{"compound": "BaPb2F6", "space_group": "Immm", "system": "at 7.5 GPa", "method": "r2SCAN", "volume [Å³/atom]": 16.6}
{"compound": "magnesium zinc cadmium oxide Mg₂ZnCd₂O₅", "space_group": "#44", "method": "MACE-MPA-0 (machine-learned potential)", "volume [Å³/atom]": 14.0}
{"compound": "Sb₂O₅", "space_group": "#15", "method": "PET-OMATPES (a learned potential that was trained on r2SCAN), at its own relaxed structure and not DFT's", "volume [Å³/atom]": 11.5, "lab value": "volume 11.37 Å³/atom (diffraction)"}
{"compound": "TlFe(SeO₄)₂", "space_group": "#148", "method": "r2SCAN+U", "volume [Å³/atom]": 15.2}
{"compound": "Au₃Zn₅ intermetallic", "space_group": "#12", "method": "r2SCAN", "volume [Å³/atom]": 15.8}
{"compound": "YSc2Sb", "space_group": "Cmcm", "method": "r2SCAN+rVV10", "volume [Å³/atom]": 25.4}
{"compound": "chromium tantalum oxide Cr₂Ta₂O₁₁", "space_group": "#166", "method": "r2SCAN+U+rVV10", "volume [Å³/atom]": 16.3}
{"compound": "Sr4Mg3", "space_group": "I4/mmm", "method": "r2SCAN", "volume [Å³/atom]": 40.2}
{"compound": "zirconium vanadium telluride Zr₃VTe₈", "space_group": "#12", "method": "r2SCAN+rVV10", "volume [Å³/atom]": 30.8}
{"compound": "lithium strontium palladium fluoride LiSrPdF₆", "space_group": "#5", "method": "r2SCAN", "volume [Å³/atom]": 14.1}
{"compound": "Pa2NpO6", "space_group": "P-3m1", "method": "r2SCAN+U", "volume [Å³/atom]": 13.8}
{"compound": "NiRh2Se4", "space_group": "C2/m", "method": "r2SCAN", "volume [Å³/atom]": 18.4, "lab value": "volume 17.74 Å³/atom (diffraction)"}
{"compound": "Fe2Ir3", "space_group": "R-3m", "method": "r2SCAN", "volume [Å³/atom]": 13.5}
{"compound": "C₃H₆KNO₅", "space_group": "#14", "method": "r2SCAN+rVV10", "volume [Å³/atom]": 9.7, "lab value": "volume 9.95 Å³/atom (100 K, diffraction)"}
{"compound": "Ag2Cr2TiS6", "space_group": "P-31m", "method": "r2SCAN", "volume [Å³/atom]": 18.4}
{"compound": "W₂MoTe₄Se₂", "space_group": "#156", "method": "r2SCAN+rVV10", "volume [Å³/atom]": 24.6}
{"compound": "YIn₃ intermetallic", "space_group": "#194", "method": "PET-MAD-S 1.6 (machine-learned potential)", "volume [Å³/atom]": 24.7, "lab value": "YIn3 (Pm-3m): volume 24.33 Å³/atom (diffraction)"}
{"compound": "Ho₂SiAt₂", "space_group": "#166", "method": "r2SCAN+rVV10", "volume [Å³/atom]": 33.0}
{"compound": "TiSi₄C₅", "space_group": "#156", "method": "optB88-vdW", "volume [Å³/atom]": 11.0}
{"compound": "rubidium lead hafnium selenide Rb₂PbHfSe₄", "space_group": "#10", "method": "LDA", "volume [Å³/atom]": 28.7}
{"compound": "antiperovskite Co₄N", "system": "+1.6% (001) biaxial strain", "method": "r2SCAN", "volume [Å³/atom]": 10.4}
{"compound": "La4ScTe5", "space_group": "R-3m", "method": "r2SCAN+rVV10", "volume [Å³/atom]": 31.9}
{"compound": "Ti₃Pt₂PdGa₂Al", "space_group": "#38", "method": "r2SCAN", "volume [Å³/atom]": 15.5}
{"compound": "magnesium lanthanum chromium oxide MgLa₂CrO₆", "space_group": "#148", "system": "+0.8% (0001) biaxial strain", "method": "MACE-MPA-0 (machine-learned potential)", "volume [Å³/atom]": 12.3}
{"compound": "Ba₁₃LaAcSn₁₃O₄₂", "space_group": "#1", "method": "B3LYP", "volume [Å³/atom]": 14.8}
{"compound": "SrAl2SnO6", "space_group": "P-3m1", "method": "vdW-DF3-opt2", "volume [Å³/atom]": 12.2}
{"compound": "ScAu₂ intermetallic", "space_group": "#74", "method": "r2SCAN", "volume [Å³/atom]": 19.7}
{"compound": "hafnium zinc germanide HfZnGe", "space_group": "#139", "method": "r2SCAN", "volume [Å³/atom]": 16.9}
{"compound": "Mg₂GdAg intermetallic", "space_group": "#139", "method": "HSE12s", "volume [Å³/atom]": 22.7}
{"compound": "ZrTiO4", "space_group": "I-4m2", "system": "1 + 1 superlattice", "method": "CHGNet 0.3.0 (machine-learned potential)", "volume [Å³/atom]": 13.3}
{"compound": "Sc₈P₃Te₄Se", "space_group": "#166", "method": "r2SCAN", "volume [Å³/atom]": 22.2}
{"compound": "In5AlAs6", "space_group": "R3", "method": "SevenNet-0 (machine-learned potential)", "volume [Å³/atom]": 28.5}